Calculated properties

## tetragonal Al$_4$Pt$_3$RhLa$_2$ (space group P$\bar{4}$m2)
r²SCAN results
N(E$_F$) including spin-orbit coupling: 0.58 per eV per atom
cohesive energy with SOC: 5.43 eV atom⁻¹

## orthorhombic LiCs$_2$AsO$_4$ (space group Cmc2$_1$), n-type conduction
HSE06 with spin–orbit coupling results
maximum power factor divided by relaxation time at 300 K: 2.7 ×10¹⁰ W/(m K² s)
maximum power factor divided by relaxation time at 600 K: 7.5 ×10¹⁰ W/(m K² s)
maximum power factor divided by relaxation time at 900 K: 13 ×10¹⁰ W/(m K² s)

## CCTO (Ti$_4$Cu$_3$CaO$_{12}$)
r²SCAN results
atomic volume: 10 Å³/atom
experiment: volume = 10.01 Å³/atom (diffraction)

## Mg4Nb2O9 (space group P-3c1), interstitial Mg
r2SCAN with HSE06 band edges results
remark: further charges may be stable
ε(2+/+) − E$_v$: 4.21 eV
E$_c$ − ε(2+/+): 1.06 eV
ε(+/0) − E$_v$: 4.39 eV
E$_c$ − ε(+/0): 0.88 eV

## monoclinic Fe$_3$MnTe$_4$ (space group Cm)
r²SCAN results
C$_{44}$: 15.9 GPa
C$_{55}$: 19.5 GPa
C$_{66}$: 11.5 GPa
C$_{15}$: -1.0 GPa
C$_{25}$: 0.4 GPa
C$_{35}$: -1.5 GPa

## ThI3Cl (space group C2/m)
r2SCAN+rVV10 results
electron effective mass: 10.00 mₑ

## triclinic TeSe$_3$O (space group P1), hole trapped by its own lattice distortion
r2SCAN+rVV10 results
remark: no self-trapped carrier was found
energy gain upon self-trapping: 0.00 eV

## BaMn(PO4)2 (space group P-3), at 300 K
r2SCAN+U results
κ$_L$ along a: 5.3 W/m-K
κ$_L$,b: 5.3 W/m-K
κ$_L$ along c: 2.2 W/m-K

## Cd(10$\bar{1}$0)–1L-SnS interface
r2SCAN+rVV10 with HSE06 band edges results
remark: this method failed a lab check: a barrier's change between two contacts, against spectra
n-type Schottky barrier height: 0.85 eV
p-type Schottky barrier height: 1.287 eV

## marshite (CuI)
DD-RSH-CAM with spin-orbit coupling results
computed band gap: 3.6 eV
experiment: band gap = 3.0 eV

## monoclinic C$_4$H$_8$N$_3$O$_3$P (space group P2$_1$)
r2SCAN+rVV10 results
formation enthalpy: -0.6 eV atom⁻¹

## tetragonal ZnNi$_4$ (space group I4/m)
r²SCAN results
number of 3d electrons per nickel atom in filled states: 8.9
occupied Ni 3d band centre relative to E$_F$: -2.10 eV
number of 3d electrons per zinc atom in filled states: 10
occupied Zn 3d band centre relative to E$_F$: -7.43 eV

## monoclinic Hf$_2$BaO$_5$ (space group C2/m), hole trapped by its own lattice distortion
r²SCAN results
energy gain upon self-trapping: 0.78 eV
E$_t$ − E$_v$: 2.07 eV
lattice distortion energy: 1.29 eV

## TlTiTe2 (space group P-3m1), double counting: fixed, kelvin: 600
PBEsol+DMFT at 600 K with a fixed double counting results
proportion of states on the magnetic ions at the poorer edge of the DMFT band gap, defined as 0 if the gap is absent or set by a broad band: 0.00 %

## rhombohedral TmTb$_3$Li$_4$Se$_8$ (space group R$\bar{3}$m)
r²SCAN results
atomic volume: 23 Å³/atom

## TaPd3Au4 (space group C2/m)
r²SCAN results
atomic volume: 16 Å³/atom

## tetragonal YCaSe$_2$ (space group P4/mmm)
r²SCAN results
density of electronic states g(E) within roughly 0.4 eV on either side of the Fermi level: 0.292 states/eV per atom

## TaB$_2$(10$\bar{1}$2) (P6/mmm) on top of BaTe(100) (Fm$\bar{3}$m)
r2SCAN+rVV10 results
remark: this method failed a lab check: work of separation
work of separation W$_{sep}$: 1.34 J/m2

## Cr2CoRh9 (space group P4/mmm)
r²SCAN results
ρλ along the worst axis: 7.76 ×10⁻¹⁶ Ω m²
degree of spin polarization of the current: 18 %

## Ta(110) (Im$\bar{3}$m)/Dy$_2$O$_3$(110) (Ia$\bar{3}$) interface
r2SCAN+rVV10 with HSE06 band edges results
remark: this method failed a lab check: a barrier's change between two metals on one substrate; 4f levels left out
n-type Schottky barrier height: 1.16 eV
p-type Schottky barrier height: 4.34 eV

## rhombohedral WSr$_3$O$_6$ (space group R$\bar{3}$)
r²SCAN results
F$_{vib}$(50 K): 57 meV/atom
F$_{vib}$(100 K): 55 meV/atom
F$_{vib}$(200 K): 44 meV/atom
F$_{vib}$(298 K): 24 meV/atom
F$_{vib}$(600 K): -74 meV/atom
F$_{vib}$(1000 K): -260 meV/atom

## tetragonal PdZrSb$_2$ (space group P4/nmm)
r²SCAN results
shear modulus: 39.5 GPa
Young modulus: 106 GPa
Poisson's ratio ν: 0.33
density: 8.62 g cm⁻³
incompressibility K: 106 GPa
A^U: 0.29

## rhombohedral LaCsS$_2$ (space group R$\bar{3}$m)
PBEsol results
atomic volume: 32 Å³/atom

## Tb2Ru2O7 (space group Fd-3m)
r²SCAN results
number of 5d electrons per terbium atom in filled states: 1.2
occupied Tb 5d band centre relative to the VBM: -4.71 eV
number of 4d electrons per ruthenium atom in filled states: 5.9
occupied Ru 4d band centre relative to the VBM: -3.59 eV
number of 2p electrons per oxygen atom in filled states: 4.9
occupied O 2p band centre relative to the VBM: -4.28 eV